Calculated properties

Formula, Symmetry, Functional, Result, experiment
VNaRb2Se4, Fddd, r2SCAN+rVV10, theoretical density 3.55 g/cc; energy relative to competing phases 30 meV/atom; E_coh 3.49 eV per atom, -
rhombohedral CsGeI3, -, HSE06 hybrid DFT, theoretical density 4.312 g/cc; mean NN distance 3.046 Å; cell length a 8.467 Å; c-axis length 10.91 Å; average I-site bond length (first coordination sphere) 2.748 Å, "a = 8.358, c = 10.61 Å (293 K, diffraction)"
CsNO3, R3m, r2SCAN+rVV10, computed bandgap 3.75 eV, -
RhNiBaGe2, I-4m2, r2SCAN meta-GGA, absolute value of eQV_zz/h at the nickel nucleus 0.517 MHz; highest ν_NQR(Ni) 0.259 MHz; Vzz at the Rh nucleus -0.79 ×10²¹ V/m²; EFG asymmetry (Rh) 0.00; Vzz at the Ge nucleus -2.54 ×10²¹ V/m²; EFG asymmetry (Ge) 0.21, -